Computed values

r2SCAN on a learned potential's paths predicts that migration of the N vacancy in wurtzite GaN (#186) (ion charge: -3, path: the easiest that leads in all three directions) has a migration energy for three-dimensional diffusion of 2.85 eV.
PBEsol gives Sr2PbS3 (#15) a photon energy at which the absorption coefficient reaches 10 μm⁻¹ of 2.747 eV, a reflectance (589 nm) of 26.53 %, a refractive index at 589 nm of 3.124, an extinction coefficient at 589 nm of 0.000, a refractive index at 193 nm of 1.717 and an extinction coefficient at 193 nm of 1.671.
HSE06 gives Ba3GeI2 (#12) a calculated E_g of 0.63 eV.
r2SCAN gives Sc4N2S3 (#12) an electron band mass of 1.20 m0.
r2SCAN predicts that w-AlN has a calculated Kane energy at the minimum direct band gap of 4.71 eV.
r2SCAN predicts that Cu2Zn8Ga (C2/m) has a Ga NQCC (absolute value) of 35.3 MHz and a highest pure quadrupole resonance frequency of gallium of 18.4 MHz.
r2SCAN predicts that HfMn4Al (F-43m) has a B_0 of 84 GPa.
r2SCAN predicts that SrY2F8 (C2/m) has an elastic stiffness constant C11 of 193 GPa, an elastic stiffness constant C12 of 46.2 GPa, an elastic stiffness constant C13 of 42.7 GPa, an elastic stiffness constant C22 of 191 GPa, an elastic stiffness constant C23 of 55.4 GPa and an elastic stiffness constant C33 of 153 GPa.
r2SCAN gives Gd3AuO6 (#2) a magnetic moment of 0.00 μB per atom.
r2SCAN gives Sc3GeS2 (#71) a shear modulus μ of 65.6 GPa, an E of 160 GPa, a Poisson's ratio of 0.22, a density of 3.99 g/cm^3, a B of 94.1 GPa and a universal anisotropy of 0.39.
HSE06 gives the Ge(3d5/2) photoemission peak of Sr2Ge3O8 (#12) an E_B referred to the valence-band maximum (VBM) of 28.21 eV.
optPBE-vdW predicts that C6H16O4P2 (#2) (at 4 GPa) (remark: doubtful) has a m_h* (harmonic average over directions) of 1.331 m0.
r2SCAN+U predicts that Fe4O3F5 (#63) (calculated at 600 K) has a κ_L along a of 3.0 W m⁻¹ K⁻¹, a phonon thermal conductivity along b of 4.2 W m⁻¹ K⁻¹ and a κ_L along c of 3.7 W m⁻¹ K⁻¹.
r2SCAN gives CuB2O4 (1 1 0) (#122) (top layer O, then B and, on the other side, top layer O, then CuBO) a γ_avg of 1.25 J m-2, an occupied surface-state energy referenced to the valence band top of 0.72 eV, an energy of the lowest unoccupied surface state below the CBM of 0.27 eV and a directionally averaged mean tensile surface stress f of 0.7 N/m.
r2SCAN predicts that NiRhAs (#129) has an ω_p of 3.32 eV, a square root of the mean-square Fermi velocity of 6.43 ×10⁵ m/s, a product of electrical resistivity ρ and carrier mean free path λ of 29.3 ×10⁻¹⁶ Ω m², a smallest principal plasma frequency of 2.89 eV, a maximum plasma energy ħω_p of 3.52 eV and a ρλ product along the best axis of 26.2 ×10⁻¹⁶ Ω m².
Experiment gives KCoC4O4 (C2/c) a volume of 17.84 Å³/atom (diffraction). PET-OMat-S (machine-learned potential) predicts that KCoC4O4 (#82) has a mean atomic volume of 18.0 A^3/atom.